DFT results

* TlTeF5 (space group Pnma): r2SCAN+rVV10 rms displacement along one axis at 298 K (Tl) 0.162 Å, rms displacement along one axis at 298 K (Te) 0.140 Å, rms displacement along one axis at 298 K (F) 0.188 Å
* TaNbPd6 (space group Pmm2): DFT-r2SCAN electrons per atom (filled shells, Ta 5d) 3.7, band centre from the Fermi level (filled shells, Ta 5d) -3.13 eV, electrons per atom (filled shells, Nb 4d) 4.0, band centre from the Fermi level (filled shells, Nb 4d) -2.94 eV, electrons per atom (filled shells, Pd 4d) 9.2, band centre from the Fermi level (filled shells, Pd 4d) -3.54 eV
* Sr2PtAg (space group No. 38): DFT-r2SCAN interband ε2 (0.5 eV) 12, interband ε2 (0.75 eV) 12, interband ε2 (1 eV) 7.3, interband ε2 (1.25 eV) 9.1, interband ε2 (1.5 eV) 18, interband ε2 (2 eV) 12
* NbVNiIr (space group Pmmm): DFT-r2SCAN plasma frequency 5.00 eV, rms Fermi velocity 4.45 ×10⁵ m/s, resistivity times mean free path 9.39 ×10⁻¹⁶ Ω m², lowest plasma frequency 4.30 eV, highest plasma frequency 5.72 eV, resistivity times mean free path along best axis 7.79 ×10⁻¹⁶ Ω m²
* YScAl2 (space group No. 123): DFT-r2SCAN colour CIELAB (L*) 82, colour CIELAB (a*) 0.00, colour CIELAB (b*) 4, colour CIELAB (C*) 4
* Sc2GeSb (space group Cmcm), 121Sb Mössbauer spectrum: DFT-r2SCAN isomer shift against InSb (Sb) 1.21 mm/s, quadrupole coupling (Sb) -1.01 mm/s, field gradient Vzz (Sb) 2.30 ×10²¹ V/m², field gradient's asymmetry (Sb) 0.14
* Y3P2Se (space group No. 12): DFT-r2SCAN bulk modulus 88 GPa
* BaPdGa6 (space group No. 123), Cu_Pd center, 1 in 4: DFT-PBEsol substitution energy 1.13 eV
* Ag8Ga6Sn (space group No. 148): DFT-r2SCAN resistivity times mean free path along worst axis 13.1 ×10⁻¹⁶ Ω m²
* Lu2Ti2O7 (100)/RuGe (100) interface: r2SCAN+rVV10 work of separation 1.06 J/m², shortest distance across 1.88 Å, interface dipole 0.823 eV
* V2CoIr5 (space group No. 55): DFT-r2SCAN electrons per atom (filled shells, V 3d) 3.8, band centre from the Fermi level (filled shells, V 3d) -2.77 eV, electrons per atom (filled shells, Co 3d) 7.8, band centre from the Fermi level (filled shells, Co 3d) -2.25 eV, electrons per atom (filled shells, Ir 5d) 7.9, band centre from the Fermi level (filled shells, Ir 5d) -3.81 eV
* CaB2O4 (space group No. 60): a hybrid's calculation of manganese's light (HSE06 ΔSCF on r2SCAN+U's structure, scaled to measurement) energy of Mn²⁺'s emission 2.341 eV